Computed values

In the lab, unstrained PtS (P42/mmc) shows an optical gap of 0.8 eV (300 K, direct).
Task: estimate the GW (G0W0@PBE) result for tetragonal platinum(II) sulfide (-1% isotropic strain within the (001) plane).
Answer: computed smallest direct gap 1.246 eV

Q: What does r²SCAN+rVV10 give for HgMgSe2 in P-4m2?
A: The electron effective mass is 0.13 m_e.

Q: What does r²SCAN+U give for MnCaF6 in R-3?
A: The magnetic moment is 0.38 μB/atom.

Q: What does GGA-PBE give for NiPtZrSi2 in F222?
A: The volume is 15.1 Å³/atom.

Task: estimate the r²SCAN+rVV10 result for ZrCl3 in P63/mcm.
Answer: magnetic moment 0.03 μB/atom

Task: estimate the phonons alone in r²SCAN, at 300 K result for ZnPd2Ca2 in Immm.
Answer: mean free path of electrons at 300 K in r2SCAN 16.0 nm

Task: estimate the GGA-PBE result for Cu2Ag2RbSe2S in Cmcm.
Answer: magnetic moment 0.00 μB/atom

Task: estimate the r²SCAN result for Mg5(OH)10·18H2O in P1.
Answer: formation energy -1.27 eV/atom

Q: What does GGA-PBEsol give for a neutral Li interstitial defect in Al5P2As3 in R3m (cell size N_atoms = 40)?
A: The largest shift of a host atom is 0.064 Å.

Q: What does r²SCAN give for Ba2CrZn2As2O2 in I4/mmm?
A: The largest atomic moment is 2.96 μB, the magnetisation is 0.00 T and the lead of parallel spins over the best other order is -100.3 meV per magnetic atom.

Q: What does LDA give for the neutral Al vacancy (site 2 of 3) in tetragonal zirconium trialuminide (40-atom supercell, Al-rich conditions) (remark: doubtful: it includes the strain energy of another functional's geometry)?
A: The formation energy is 2.48 eV.

Task: estimate the PBEsol, from the optical spectrum result for ScTc3C in Pm-3m (wavelength: 633, thickness: 10).
Answer: plasma energy of the free electrons 5.01 eV

Q: What does r²SCAN give for LiHf2N3 in Immm?
A: The formation energy is -1.78 eV/atom.

Experiment gives AuLuGe (P63mc) a volume of 19.68 Å³/atom (diffraction).
Q: What does GGA-PBE give for AuLuGe in P6_3mc?
A: The volume is 20.4 Å³/atom.

In the lab, BaCeO3 (Pnma) shows a volume of 17.02 Å³/atom (298 K, diffraction).
Q: What does r²SCAN give for BaCeO3 in Pnma?
A: The volume is 17.1 Å³/atom.

Task: estimate the GGA-PBEsol result for AlIn2As2Sb in I-4m2.
Answer: elastic constant C44 33.42 GPa, Poisson's ratio (Hill average) 0.293, Vickers hardness (empirical estimate) 3.974 GPa, longitudinal speed of sound in a polycrystal 4.169 km/s, transverse speed of sound in a polycrystal 2.254 km/s and elastic Debye temperature 246.0 K

Q: What does GGA-PBEsol give for PbPd6Y in Fm-3m?
A: The magnetic moment is 0.00 μB/atom.

When Fe2O3 (R-3c) is measured, the formation enthalpy is -824.2 kJ/mol.
Task: estimate the r²SCAN+U result for Fe2O3 (ferric oxide) in P3m1.
Answer: formation energy -1.62 eV/atom

Q: What does revPBE give for BC2As in Pmm2?
A: The volume is 9.6 Å³/atom.

Task: estimate the time-dependent LDA result for α-sodium aluminate.
Answer: main peak of electron energy loss by TDDFT 23.5 eV

Q: What does r²SCAN+rVV10 give for Y2Ni2Pb in Cmmm?
A: The volume is 20.5 Å³/atom.

Q: What does vdW-DF-cx give for NiHfGe in F-43m?
A: The electron effective mass is 0.63 m_e.

Task: estimate the PBEsol+D3(BJ) result for the neutral O vacancy (next to 1 Mg and 3 Zn) in Zn2CdMgO4 in P3m1 (supercell size: 32 atoms, reference: pure elements) (remark: doubtful: it includes the strain energy of another functional's geometry).
Answer: formation energy 4.97 eV

Task: estimate the r²SCAN result for NiNb2 in I4/mcm.
Answer: width of the hyperbolic range of photon energy 0.00 eV, chroma C* 4, lightness L* 81, redness a* 2, yellowness b* 3 and least plasma energy over polarisations 3.70 eV